Compound; Symmetry; System; experiment; Method; Remark; Result
MgAl2Se4; R-3m; electrons; -; r²SCAN with spin–orbit coupling; -; maximum power factor divided by relaxation time at 300 K with a Seebeck coefficient magnitude of at least 100 μV/K 2.0 ×10¹⁰ W/(m K² s)
Mg2 N3 P1; Cmc2₁; point defect Hᵢ; -; r²SCAN with HSE06 band edges; -; "transition level ε(+/−) measured from the VBM 2.86 eV; transition level ε(+/−) measured down from the CBM 2.21 eV"
zinc antimonate (ZnSb₂O₆); P4₂/mnm; conduction electrons; -; HSE06 with spin–orbit coupling; -; "Seebeck coefficient at 300 K and a carrier concentration of 1e+18 cm⁻³ -322 uV/K; Seebeck coefficient at 300 K and a carrier concentration of 1e+19 cm⁻³ -142 uV/K; Seebeck coefficient at 300 K and a carrier concentration of 1e+20 cm⁻³ -38 uV/K"
Bi1 La2 Pt2; P4/mbm; -; -; r²SCAN+rVV10; -; "ε′(633 nm) -1.2; imaginary relative permittivity (2nk) at 633 nm 15"
Ir1 Rh1 Ta1 Zn1; I4̄m2; +1.5% strain applied along the [001] axis; -; HSE; -; average volume per atom 14.7 Å^3/atom
Cu1 Hg2 In1 Se4; Cm; -; -; r²SCAN+rVV10; -; average volume per atom 26.4 Å^3/atom
MoPd4Pt; P2/m; -; -; r²SCAN; -; "C11 355 GPa; C12 165 GPa; C13 138 GPa; C22 359 GPa; C23 129 GPa; C33 374 GPa"
La3 Si4; Immm; -; -; r²SCAN; -; avg. Im ε_inter for λ from 800 to 2500 nm 29
Cu1 O12 V5; C2/m; -; -; r²SCAN+U; -; magnetization M 0.22 μB per atom
F8 Sn2 Zr1; C2/m; ε_biax = +1.2% in the (001) plane; -; rVV10; -; wavenumber of the lowest-lying optical phonon at the Brillouin zone centre (negative if imaginary) 63.89 1/cm
BN (110) [F4̄3m]/RuAl (110) [Pm3̄m]; -; -; -; r²SCAN+rVV10; this method missed its lab check; zero-frequency relative permittivity of the film in the normal direction 7.13
pyrochlore lutetium stannate; -; point defect V_O, site (0.41, 0.12, 0.12), multiplicity 48, Wyckoff letter f; -; r²SCAN with HSE06 band edges; further charges may be stable; free-to-bound emission linewidth at 300 K (hole capture in charge state 0) 0.64 eV
O20 Sn9 Ti1; C2/m; point defect Tiᵢ; -; r²SCAN with HSE06 band edges; further charges may be stable; zero-phonon line for hole capture in charge state +3 2.36 eV
Cs3Tl3HgBr8; R-3m; -; -; r²SCAN+rVV10; -; "E_above_hull 74 meV per atom; E_coh per atom 2.72 eV/atom; mass per unit volume 4.85 g/cm3; SOC-corrected formation energy -1.219 eV/atom"
Cs1 Na3 O12 Pa4; Im3̄; -; -; r²SCAN; -; "E_above_hull 28 meV per atom; E_coh per atom 6.46 eV/atom; mass per unit volume 7.14 g/cm3; SOC-corrected formation energy -3.307 eV/atom"
Rh1 S3 Tl2; P2₁/m; -; -; HSE; -; calculated band gap 0.00 eV
H4 Li2 N1 Na1 O8 S2; C2; -; -; HSE; -; calculated band gap 7.16 eV
ScPtZnAl; F-43m; -; -; r²SCAN; -; "ε′(633 nm) -6.4; imaginary relative permittivity (2nk) at 633 nm 15"
Br6 In1 Li1 Th1; P3̄1c; -; -; HSE; -; "calculated E_g^dir 3.78 eV; bandgap calculated with spin–orbit coupling (SOC) 3.50 eV; calculated direct band gap with SOC 3.72 eV"
P1 Pt3 Y1; I4mm; -; -; r²SCAN; -; avg. Im ε_inter for λ from 800 to 2500 nm 32
In1 Zr1; I4₁/amd; -; -; r²SCAN; -; "volume-specific absorption cross-section σ_abs/V of a small sphere in H₂O (400–700 nm) 14 μm²/μm³; volume-specific absorption cross-section σ_abs/V of a small sphere in H₂O (700–1350 nm) 4.7 μm²/μm³"
Pt1 S2 Se2 Ti1; P3m1; -3% strain applied along the [11̄00] axis; -; optB88-vdW; -; average volume per atom 20.9 Å^3/atom
C6 V1 Zr5; C2/m; -; -; SevenNet-0 (machine-learned potential); -; wavenumber of the lowest-lying optical phonon at the Brillouin zone centre (negative if imaginary) 142.1 1/cm
Cd1 Se2 Zn1; P4̄m2; conduction electrons; -; r²SCAN with spin–orbit coupling; -; "Seebeck coefficient at 600 K and a carrier concentration of 1e+18 cm⁻³ -309 uV/K; Seebeck coefficient at 600 K and a carrier concentration of 1e+19 cm⁻³ -136 uV/K; Seebeck coefficient at 600 K and a carrier concentration of 1e+20 cm⁻³ -42 uV/K"
sodium metatantalate (NaTaO₃); Cmcm; -; NaTaO3 (orthorhombic perovskite, Pnma): formation enthalpy -1378 kJ/mol (powder, 298 K, oxide melt solution calorimetry with thermochemical cycle); WC; doubtful: it includes the strain energy of another functional's geometry; formation energy per atom -2.69 eV/atom
Hg2Tl7; C2/m; -; -; r²SCAN; -; formation energy per atom -0.01 eV/atom
Au1 Cr3; Pm3̄n; -; -; PET-OMat-S (machine-learned potential); without LO-TO splitting; highest Γ-point phonon frequency 224 1/cm
KN₃ (001) [I4/mcm]/CdSe (100) [F4̄3m]; -; -; -; r²SCAN+rVV10; -; "interfacial work of separation 0.815 J m-2; minimum interfacial distance 2.35 angstrom; dipole-induced potential shift at the interface -0.694 eV"
Ca1 H4 Rb2; I4/mmm; -; -; an estimate of Ce³⁺'s light (r²SCAN+U ΔSCF and a learned potential's force constants, scaled to measurement); -; estimated E_em (Ce³⁺, 5d→4f) 1.89 eV
Ge4 Mo1 Si4 Ti2 W1; C222; -; -; PET-OMAD-S (machine-learned potential); -; "G_VRH 106.2 GPa; VRH Young's modulus 260.4 GPa; largest normal-mode wavenumber at the simulation cell's Brillouin-zone center 396.0 1/cm; ΔH_mix relative to TiWGe₂Si₂ (F222) and TiMoGe₂Si₂ (F222) -0.555 meV per atom; VRH Poisson's ratio 0.226; longitudinal sound speed in the polycrystalline material 6.310 km/s"
trirutile Cr₂MoO₆; -; at a temperature of 600 K; -; r²SCAN+U; -; "κ_L ∥ a (within one 100 nm grain) 7.2 W/(m·K); b-axis κ_ph within one 100 nm crystallite 7.2 W/(m·K); intragrain lattice thermal conductivity along c for a grain size of 100 nm 7.4 W/(m·K)"
Bi1 Rb1 S4 Si1; P2₁/c; -; -; r²SCAN+rVV10 shifted to the HSE06 gap; -; "RI (long-wavelength limit) 2.46; high-frequency relative permittivity 6.06; n(589 nm) 2.65; long-wavelength birefringence 0.152; optical anisotropy Δn (589 nm) 0.214; V-number 9.6"